{"formula": "rhombohedral Bi₄Te₃S₃", "sg": "R3m", "xc": "HSE06", "remark": "without spin-orbit coupling", "calculated band gap [eV]": 0.73, "observed": "Bi2Te1.5S1.5 (alloy, R-3m): band gap = 0.2 eV (ARPES at 10-80 K)"}
{"formula": "trigonal AlLaTeO₆", "sg": "P3̄1c", "case": "conduction electrons", "xc": "HSE06+SOC", "maximum power factor divided by relaxation time at 300 K [×10¹⁰ W/(m K² s)]": 3.3, "maximum power factor divided by relaxation time at 600 K [×10¹⁰ W/(m K² s)]": 9.4, "maximum power factor divided by relaxation time at 900 K [×10¹⁰ W/(m K² s)]": 16}